Calculated properties

PtPb4 (space group #125) by r²SCAN => calculated band gap 0.00 eV [experiment: band gap 0 eV (a metal, no gap)]
NbSeI(110) surface (space group #216), 9.4 Å film by r²SCAN (remark: doubtful: the gap is so narrow that the bands may be crossed or inverted) => calculated band gap 0.02 eV
Mg2LaZnHg (space group #63) by GGA-PBEsol => calculated band gap 0.00 eV
Hf2MnCoIr2Al2 (space group #115) by r²SCAN => calculated band gap 0.00 eV